Computed values

With r2SCAN+U shifted to the HSE06 gap, we obtain for KBa2V2F11 in C2/m a zero-frequency electronic refractive index of 1.48, an ε_inf of 2.18, a n(589 nm) of 1.49, a long-wavelength birefringence of 0.024, a birefringence at a wavelength of 589 nm of 0.025 and a V-number of 77. Calculations on MgNbCu2 in Fm-3m with DFT (LDA) yield an incompressibility of 158 GPa. Calculations on C12H8Hg2I4N6 in P-1 with r2SCAN+rVV10 yield a Pugh's ratio B/G of 2.05, a longitudinal elastic wave velocity (vl) of 2.22 km s⁻¹, a vt of 1.21 km s⁻¹, an average acoustic velocity of 1.35 km s⁻¹, a characteristic Debye temperature Θ of 162 K and a minimum lattice thermal conductivity of 0.42 W/(m K). Calculations on MgSc2Ti in P4/mmm with vdW-DF3-opt2 yield a min. optical phonon freq. at Γ (imag. as negative) of 146.1 1/cm. Calculations on Rb2Sc2Sb2S in I4/mmm with r2SCAN+rVV10 yield a nearest-neighbour Sc–S distance of 2.46 angstrom, a nearest-neighbour Sc–Sb distance of 3.11 angstrom and a nearest-neighbour Rb–S distance of 3.31 angstrom. Calculations on K2CrH2F8 in P21/c with r2SCAN+U and HSE06 yield a strongest IR peak position of 3039 1/cm, an intensity of the strongest infrared line of 2516 km/mol, a total infrared absorption intensity of 7864 km/mol and a wavenumber of the highest-lying longitudinal polar phonon of 3096 1/cm. Calculations on ZnMoO4 in C2/c with DFT (LDA) yield an average volume per atom of 10.8 Å^3/atom. In the lab, ZnMoO4 (P-1) shows a volume of 14.27 Å³/atom (diffraction). With DFT (r2SCAN), we obtain for Sr8CrRh3O16 in I-42m a Js of 0.031 T and a spin polarisation P(EF) of -100 %. With DFT (r2SCAN), we obtain for La3Nb2N5Se2 in I4/mmm a volumetric mass density of 6.76 g cm⁻³. Calculations on RbAlSi in P63/mmc with DFT (PBEsol) (remark: doubtful: the gap is so narrow that the bands may be inverted) yield a CBM effective mass of 0.22 mₑ. With DFT (r2SCAN), we obtain for the 121Sb Mössbauer spectrum of Ba3LaSb2O9 in P-3m1 a Sb Mössbauer isomer shift with respect to InSb of 3.02 mm/s, an e²qQ for Sb of 2.78 mm/s, a zz component of the Sb electric-field-gradient tensor in its principal axis system of -6.35 ×10²¹ V/m² and a ηQ(Sb) of 0.00. Calculations on the Te_In defect in glassy O0.5714In0.1429Ga0.1429Zn0.1429 (arithmetic mean over sites) with hybrid DFT (HSE06) (remark: this method missed its lab check; a learned potential made the glass; often inside a band) yield a vertical trap level above the valence band edge for q = +2 → +3 of 0.02 eV, an Ec − E_vert(+2→+3) of 2.67 eV, a vertical trap level above the valence band edge for q = +1 → +2 of -0.16 eV and an Ec − E_vert(+1→+2) of 2.89 eV. Calculations on Pb4MgSe4Te in R3m with hybrid DFT (HSE06) yield a calculated VBM–CBM gap of 0.73 eV. Calculations on ZrMoGe in Pnma with DFT (r2SCAN) (remark: without LO-TO splitting) yield a highest phonon wavenumber at q = 0 (without LO–TO splitting) of 297 1/cm. Calculations on BaPt3Ga5 in Cmcm with DFT (r2SCAN) yield a reflection dip wavelength λ_dip of 400 nm and a R at the reflectance dip of 42 %. Calculations on TlCoAsO4 in P21 (temperature: 300) with r2SCAN+U yield a r2SCAN+U BTE 4ph share of heat-carrying phonon scattering at T = 300 K of 26.5 % and a Λ50 (r2SCAN+U phonon BTE, 300 K) of 6.7 nm. With DFT (r2SCAN), we obtain for Hf3AlB8 in P6/mmm an average Bader charge of Hf of 1.65 e, an average Bader charge of Al of 2.35 e and an average Bader charge of B of -0.91 e. Calculations on hole transport in beta-GaS in P63/mmc with r2SCAN + spin-orbit coupling yield a Seebeck coefficient S at T = 600 K and doping concentration 1e+18 cm⁻³ of 580 μV K⁻¹, a Seebeck coefficient S at T = 600 K and doping concentration 1e+19 cm⁻³ of 383 μV K⁻¹ and a Seebeck coefficient S at T = 600 K and doping concentration 1e+20 cm⁻³ of 191 μV K⁻¹. With DFT (r2SCAN), we obtain for Nb12Sn3Sb in Pmmm an unscreened free-carrier plasma energy ħω_p of 2.98 eV, a lowest plasmon energy of 19.24 eV, a fraction of incident sunlight absorbed by an opaque specimen of 40 %, a visible light transmittance of a 10 nm film of 18 %, a width of the energy range where the principal components of Re ε differ in sign of 0.00 eV and an average interband dielectric loss factor ε″ over the 800–2500 nm band of 44. With hybrid DFT (HSE06), we obtain for Mg2AuAl3 in R-3m a calculated VBM–CBM gap of 0.00 eV. With r2SCAN+rVV10, we obtain for C14H18CuMo4N10O13 in P-1 an electron effective mass along b of 4.4 mₑ. Calculations on Li2RhF6 in P42/mnm with DFT (r2SCAN) (remark: In frozen waves, with the same functional and other k-points, the mode nearest to the one at 516i cm⁻¹ lies at 483i, so that frequency is doubtful; In frozen waves, with the same functional and other k-points, the mode nearest to the one at 470 cm⁻¹ lies at 429, so that frequency is doubtful) yield an incompressibility of 57 GPa. Calculations on rhombohedral RbErO2(0001)/tetragonal CuInSe2(103), lattice match 2 with r2SCAN+rVV10 with HSE06 band edges (remark: 4f levels left out) yield a barrier height for holes going from the film to the substrate of -0.122 eV and a barrier height for electrons going from the substrate to the film of 4.23 eV. With DFT (PBEsol), we obtain for FePt2Ga in I4/mmm (+2% uniaxial strain along [001]) an average volume per atom of 14.0 Å^3/atom. With DFT (r2SCAN), we obtain for Sr5Nb5O17 in Pnnm a free-carrier plasma frequency of 1.41 eV, a r.m.s. Fermi speed of 2.71 ×10⁵ m/s, a ρλ of 86.8 ×10⁻¹⁶ Ω m², a plasma frequency along the direction where it is lowest of 0.14 eV, a Drude plasma energy (maximum over directions) of 2.42 eV and a ρλ along the most favorable axis of 31.9 ×10⁻¹⁶ Ω m². Calculations on Rb4BeH6 in Cm with DFT (r2SCAN) yield an average Bader charge of Rb of 0.80 e, an average Bader charge of Be of 1.61 e and an average Bader charge of H of -0.80 e. With hybrid DFT (HSE06), we obtain for NbZrGe2As2 in P4mm (using the HfZrGe2As2 cell parameters) a N(E) within ~0.2 eV of EF of 0.213 states/eV per atom. With DFT (r2SCAN), we obtain for TaNiAs2 in Pnma a Ta-5d N(EF) per eV per Ta atom of 0.41, a Ni-3d N(EF) per eV per Ni atom of 0.42, an As-4s N(EF) per eV per As atom of 0.027 and an As-4p N(EF) per eV per As atom of 0.17. With hybrid DFT (HSE06), we obtain for K3Tl2GaBr6 in C2/m a calculated minimum direct band gap of 3.94 eV, a calculated energy gap including spin-orbit interaction of 3.80 eV and a calculated direct gap Eg,dir with spin-orbit coupling included of 3.80 eV. With DFT (r2SCAN), we obtain for YNbB4 in Immm an Y 4d orbital occupancy per atom of 2.2, an occupied Y 4d band centre relative to EF of -4.06 eV, a Nb 4d orbital occupancy per atom of 3.9, an occupied Nb 4d band centre relative to EF of -3.29 eV, a B 2p orbital occupancy per atom of 2.4 and an occupied B 2p band centre relative to EF of -4.49 eV. Calculations on Cs2CdSnTeSe3 in Cmc21 with DFT (PBEsol) yield a harmonic mean of the directional hole effective masses of 0.537 mₑ and a relative energy vs. Cm ordering of -5.009 meV atom⁻¹. Calculations on Ba2CuGa7 in Cmm2 with BEEF-vdW (remark: doubtful) yield a N(E) within ~0.4 eV of EF of 0.357 states/eV per atom.